DFT results

With r2SCAN, we obtain for hexagonal AuSiU in P-6m2 an average volume per atom of 21.3 Å³/atom. As measured, it has a volume of 20.18 Å³/atom (diffraction). Calculations on monoclinic At3Ca5P3Sr in Cm (at 1.5 GPa) with PBEsol yield a lowest q = 0 optical phonon frequency ν_opt (minus sign if imaginary) of 54.70 cm⁻¹, a mean electronic dielectric constant ε_∞ of 6.811 and an isotropically averaged refractive index n(λ → ∞) of 2.610. Calculations on rhombohedral B6LaRu12 in R-3m with SevenNet-0 (machine-learned potential) yield a ΔH_f of -0.26 eV/atom. Calculations on BiTa7O19 in P-6c2 with a fit to the RPA's screening (on r²SCAN's bands) yield a range-separation parameter of the model dielectric function of 1.34 Å⁻¹. Calculations on orthorhombic In4Sb2SeSn in Ama2 with r2SCAN yield an average volume per atom of 34.3 Å³/atom. Calculations on orthorhombic IrTa in Cmmm (on the lattice of VIr) with HSE06 yield a calculated band gap of 0.00 eV. Calculations on rhombohedral I3S24Sb in R3m with r²SCAN+rVV10 yield a ΔE_hull of 3 meV per atom, a cohesive energy of 2.94 eV/atom, a volumetric mass density of 2.74 g/cm3 and a spin-orbit-corrected formation energy per atom of -0.048 eV/atom. Calculations on n-type conduction in monoclinic CaN4P2 in Cc with HSE06 + spin-orbit coupling yield a (PF/τ)_max (300 K) of 16 ×10¹⁰ W/(m K² s), a (PF/τ)_max (600 K) of 38 ×10¹⁰ W/(m K² s) and a (PF/τ)_max (900 K) of 54 ×10¹⁰ W/(m K² s). Calculations on monoclinic Cl6Cs2Rb3Tl in C2/m with r²SCAN+rVV10 yield an electron effective mass m_e* along the b direction of 0.50 m0, an effective electron mass in the c direction of 0.77 m0 and a conduction-band effective mass along the bc-plane normal of 3.2 m0. Calculations on Cl replacing O in monoclinic O5Ta2 in Cm (site 2a at 0.59 0 0.37) with HSE06 (remark: further charges may be stable) yield a charge-state transition level (+/0) referenced to the VBM of 4.29 eV and a charge-state transition level (+/0) under the CBM of 0.35 eV. With r2SCAN, we obtain for tetragonal CaCu2LaO5 in P4/mmm a mean Bader atomic volume of calcium of 10.9 Å³, a mean Bader atomic volume of lanthanum of 17.5 Å³, a mean Bader atomic volume of copper of 8.9 Å³ and a mean Bader atomic volume of oxygen of 11.4 Å³. Calculations on electrons in PdAl in P213 with HSE06 + spin-orbit coupling yield an absolute Seebeck coefficient S(T = 300 K) at doping level N = 1e+18 cm⁻³ of 13 uV/K, an absolute Seebeck coefficient S(T = 300 K) at doping level N = 1e+19 cm⁻³ of 13 uV/K, an absolute Seebeck coefficient S(T = 300 K) at doping level N = 1e+20 cm⁻³ of 13 uV/K and an absolute Seebeck coefficient S(T = 300 K) at doping level N = 1e+21 cm⁻³ of 12 uV/K. With r2SCAN, we obtain for HP-Bi2O3 in P31c a dν/dP of the highest-wavenumber mode of -0.1 cm-1/GPa, a mode gamma of the highest-energy phonon of -0.01, a smallest Gruneisen parameter of phonon modes at 50 cm-1 and above of -0.44 and a bulk modulus B of 42 GPa. Measurements on it find a bulk modulus of 32.8 GPa (equation of state from high-pressure diffraction). With PBEsol, we obtain for trigonal AlO3Si in P-31m (+2% uniaxial strain along [1-100], other dimensions held) (remark: doubtful) an effective mass of electrons of 0.46 m0. Calculations on tetragonal Au4Ge3La2Mg in P-4m2 with r2SCAN yield a ΔH_f of -0.71 eV/atom. With r2SCAN, we obtain for PbCl2-type H2Yb an elastic constant C44 of 35.7 GPa, an elastic constant C55 of 44.6 GPa and an elastic constant C66 of 41.0 GPa.